Computed values

DFT-HSE06 gives tetragonal YPuO2Te [I4mm] a calculated E_g^dir of 2.31 eV.
DFT-HSE06 gives Gd3Si2O6Cl5 [C2/m] a calculated E_g^dir of 6.28 eV.
DFT-HSE06 predicts that rhombohedral KAc2US6 [R3] has a calculated E_g^dir of 2.82 eV.
DFT-HSE06 gives monoclinic CsFe2SnCl8 [C2/m] a calculated E_g^dir of 0.65 eV.
HSEsol predicts that hexagonal thallium(I) arsenate [P6_3] has a calculated E_g^dir of 3.49 eV, a calculated band gap including spin-orbit coupling of 3.19 eV and a mass density of 7.35 g/cm³.
DFT-r2SCAN gives monoclinic SrPtAs2 [P2_1/c] a calculated E_g^dir of 1.09 eV.
DFT-HSE06 predicts that monoclinic SrPb2CdCl8 [P2/m] has a calculated E_g^dir of 4.32 eV, a calculated band gap including spin-orbit coupling of 3.77 eV and a calculated direct gap E_g,dir with spin-orbit coupling included of 3.77 eV.
DFT-HSE06 predicts that monoclinic Ca2Ce3NpN6 [C2/m] has a calculated E_g^dir of 0.21 eV.
DFT-HSE06 gives monoclinic Rb2LaCeO4 [P2/m] a calculated E_g^dir of 2.46 eV.
DFT-HSE06 gives RbAcSiO4 [Pnma] a calculated E_g^dir of 6.44 eV.
r2SCAN+rVV10 gives GaTeSe2 [P1] a calculated E_g^dir of 1.00 eV and a calculated band gap including spin-orbit coupling of 0.74 eV.
DFT-HSE06 gives monoclinic Ag2CdSiSe2S2 [C2] a calculated E_g^dir of 1.84 eV, a calculated band gap including spin-orbit coupling of 1.68 eV, a mass density of 4.98 g/cm³ and an E_hull (compound itself excluded from the hull) of 33 meV/atom.
r2SCAN+rVV10 gives monoclinic CuMgGe3N5 [P2_1/c] a calculated E_g^dir of 1.32 eV.
DFT-HSE06 predicts that monoclinic barium indate [C2/c] has a calculated E_g^dir of 2.07 eV and a calculated band gap including spin-orbit coupling of 2.07 eV. As measured, Ba2In2O5 (Ima2) has an optical gap of 2.94 eV (at an unstated temperature, by diffuse reflectance spectroscopy, on a polycrystal).
r2SCANh gives Ca5(BO3)3F [Cm] a calculated E_g^dir of 5.78 eV.
DFT-HSE06 gives orthorhombic RbCuThTe3 [Cmcm] a calculated E_g^dir of 1.79 eV, a calculated band gap including spin-orbit coupling of 1.52 eV and a calculated direct gap E_g,dir with spin-orbit coupling included of 1.62 eV.
DFT-HSE06 predicts that monoclinic Rb2BaCu2H6 [C2/m] has a calculated E_g^dir of 2.11 eV and a calculated band gap including spin-orbit coupling of 2.05 eV.
DFT-HSE06 gives SrAc2H4S2 [I4/mmm] a calculated E_g^dir of 2.86 eV, a calculated band gap including spin-orbit coupling of 2.23 eV and a calculated direct gap E_g,dir with spin-orbit coupling included of 2.84 eV.
DFT-HSE06 predicts that rock-salt strontium oxide has a calculated E_g^dir of 4.88 eV. Experimentally, it has a smallest direct gap of 5.79 eV (at X, at an unstated temperature, by optical measurements, on a single crystal).
DFT-HSE06 gives orthorhombic Ba3SrTe4 [Cmmm] a calculated E_g^dir of 2.31 eV, a calculated band gap including spin-orbit coupling of 2.01 eV and a calculated direct gap E_g,dir with spin-orbit coupling included of 2.01 eV.
DFT-HSE06 predicts that Y2HfS5 [Pnma] has a calculated E_g^dir of 2.05 eV, a calculated band gap including spin-orbit coupling of 2.02 eV and a calculated direct gap E_g,dir with spin-orbit coupling included of 2.02 eV.
DFT-HSE06 gives monoclinic KTh2V3O12 [C2/c] a calculated E_g^dir of 4.99 eV, a calculated band gap including spin-orbit coupling of 4.94 eV and a calculated direct gap E_g,dir with spin-orbit coupling included of 4.99 eV.
DFT-HSE06 gives orthorhombic BiCr2IrO8 [Cmmm] a calculated E_g^dir of 0.64 eV.
DFT-HSE06 gives triclinic Cs6NiSi2S8 [P-1] a calculated E_g^dir of 3.09 eV and a calculated band gap including spin-orbit coupling of 3.08 eV.
DFT-HSE06 predicts that trigonal CeNiPuO6 [P-31c] has a calculated E_g^dir of 2.35 eV.
DFT-HSE06 predicts that monoclinic Tl2CeAg2Se4 [C2/m] has a calculated E_g^dir of 1.59 eV, a calculated band gap including spin-orbit coupling of 1.11 eV and a calculated direct gap E_g,dir with spin-orbit coupling included of 1.47 eV.
DFT-HSE06 predicts that In2NpCl3F3 [Amm2] has a calculated E_g^dir of 1.16 eV.
DFT-HSE06 predicts that orthorhombic CsUMoO6 [Imma] has a calculated E_g^dir of 0.44 eV.
DFT-HSE06 predicts that hexagonal La4MgSi3O13 [P6_3] has a calculated E_g^dir of 6.37 eV and a calculated band gap including spin-orbit coupling of 6.35 eV.
DFT-HSE06 predicts that monoclinic K2Tl2SnO6 [C2/m] has a calculated E_g^dir of 2.51 eV, a calculated band gap including spin-orbit coupling of 2.46 eV and a calculated direct gap E_g,dir with spin-orbit coupling included of 2.50 eV.
r2SCAN+U predicts that YBO3 [R-3c] has a calculated E_g^dir of 5.80 eV.
DFT-HSE06 predicts that PbGd8O13 [P21/m] has a calculated E_g^dir of 3.67 eV.